DFT results

Within PBEsol, the (110) surface of HfS2 [I-42d] (7.8 Å film) (remark: doubtful: the cells may differ in a second way, such as a distortion that only some of them made, so their differences needn't come from the stated change) is found to have a surface ionization energy of 6.64 eV. Within r2SCAN, RbSnCl₂F [No. 8] is found to have a crystallographic density Dx of 3.44 g/cm³, an energy above the convex hull of competing phases of 34 meV atom⁻¹ and a cohesive energy of 3.46 eV per atom. Within r2SCAN+U, Bi2Fe2Al2O9 [Pbam] is found to have a crystallographic density Dx of 6.20 g/cm³ and an energy above the convex hull of competing phases of 18 meV atom⁻¹. CsKLiGaF6 [P4/nmm] was studied in HSE06, where its calculated direct band gap equals 8.57 eV. Within LDA, a (0 0 1)-oriented surface of calcium molybdenum oxide [No. 88] (5.5 Å slab) is found to have a surface electron affinity (EA) of 3.93 eV. Within r2SCAN, TbAgTe₂ [No. 113] is found to have a crystallographic density Dx of 7.23 g/cm³ and an energy above the convex hull of competing phases of 3 meV atom⁻¹. La₂Ni₂I [No. 2] was studied in r2SCAN, where its shear modulus of elasticity equals 14.8 GPa and its Young's modulus (Y) equals 40.3 GPa. Ga₂BiSb [No. 122] was studied in PBE, where its E_f equals -0.07 eV per atom. Se_S (site 5 of 6) in HgZn₂S₃ [No. 156] (site fraction 1/18) was studied in HSE06@PBE, where its calculated maximum bandgap in the neighbourhood of the Fermi energy equals 1.117 eV and its calculated ε(lowest unoccupied) − ε(highest occupied) equals 1.117 eV. Within HSEsol, RbLaHf₂O₆ [No. 38] is found to have an E_f of -3.43 eV per atom. Within r2SCAN+D3(BJ), 4H-stannic selenide is found to have a calculated lowest direct band-gap energy E_dir of 1.035 eV. Experimentally, SnSe2 (phase not stated) has a smallest direct gap of 1.97 eV (single crystal, 77 K, allowed direct transitions, n-type, optical absorption). Within r2SCAN, PdRuGe [No. 216] is found to have a lowest optical phonon frequency at Γ (imaginary shown as negative) of 199.3 cm^-1. SrIn3Ge [I4mm] was studied in r2SCAN, where its ω_max(Γ) without LO-TO splitting equals 199 cm^-1, its minimum optical vibrational frequency equals 31 cm^-1 and its vibrational frequency of strontium moving in phase with its own copies equals 62 cm^-1. marcasite-type ruthenium diphosphide [No. 58] was studied in r2SCAN (remark: without LO-TO splitting), where its highest phonon wavenumber at q = 0 (without LO–TO splitting) equals 507 cm^-1. rock-salt SrS [Fm-3m] was studied in PBEsol on HSE06 bands + spin-orbit coupling, where its μn (directional avg., T = 300 K) equals 55.85 cm²/(V s), its mean mobility of electrons parallel to the strained plane at T = 300 K equals 55.85 cm²/(V s) and its out-of-plane component of the electron mobility μn under in-plane strain (300 K) equals 55.85 cm²/(V s). rutile GeO2 [P42/mnm] (+3% biaxial strain in the (100) plane) was studied in optB86b-vdW, where its strain-induced change in total energy equals 19.20 meV atom⁻¹ and its mean in-plane stress (negative in compression) equals 10.98 GPa. Within PBEsol, LiCuSb [No. 216] (wavelength: 555, thickness: 10) is found to have an a* of 19, a CIELAB yellow-blue coordinate b* of 67, a chroma C* of 70, a flat-surface absorptance averaged over the solar spectrum of 29 %, a T_vis (daylight, 10 nm thick film) of 85 % and a hyperbolic bandwidth of 0.00 eV. Ti₂MoRu [No. 123] was studied in r2SCAN, where its E_f equals -0.45 eV per atom. MgH3SCl3 [Pm] was studied in time-dependent LDA, where its energy of the dominant peak in the electron energy-loss spectrum from time-dependent DFT equals 20.6 eV. BaLaAgS₃ [No. 63] was studied in r2SCAN+rVV10, where its total magnetic moment per atom equals 0.00 μB per atom. K2Zn2O3 [P21/c] (temperature: 300) was studied in Boltzmann equation in r2SCAN, where its mean κ_lat at T = 300 K obtained by solving the phonon Boltzmann equation with r2SCAN force constants equals 3.70 W/(m·K), its lattice thermal conductivity along the least conductive direction at 300 K (BTE, r2SCAN) equals 3.12 W/(m·K) and its κL anisotropy (max/min) at 300 K from the r²SCAN phonon BTE equals 1.44. Ca₂Pd₆BH [No. 225] was studied in r2SCAN, where its total magnetic moment per atom equals 0.00 μB per atom. Fe2SbAs [Pmmn] was studied in r2SCAN, where its site magnetic moment (max.) equals 2.45 Bohr magnetons, its saturation magnetization equals 0.00 T, its magnitude of the spin polarisation P at the Fermi energy equals 0.0 % and its energy of the lowest non-ferromagnetic order relative to the ferromagnetic state equals -21 meV per magnetic atom. SrCaSn [No. 62] was studied in r2SCAN, where its average volume per atom equals 35.0 Å³/atom. When it is measured, the volume is 35.12 Å³/atom (diffraction).